| Formula | Space group | System | Functional | Result | lab value |
|---|---|---|---|---|---|
| orthorhombic AlO(OH) | Pmn2₁ | - | BEEF-vdW | compression modulus 132 GPa | bulk modulus = 162.9 GPa (single crystal, Brillouin scattering) |
| rhombohedral Ca₂Pd₂Zn₁₅ | R-3m | - | r²SCAN | N(EF) 0.25 per eV per atom | - |
| cubic TiOSe | P2₁3 | - | r²SCAN | crystal density 5.54 g/cc; energy above the convex hull of competing phases 175 meV/atom; atomization energy per atom 5.49 eV atom⁻¹ | - |
| cubic VWMo₂ (111) surface | Fm-3m | terminated by half a layer of V, with Mo beneath | r²SCAN | surface relaxation Δz of the outer V atoms (relative to the slab center, outward positive) -0.35 Å | - |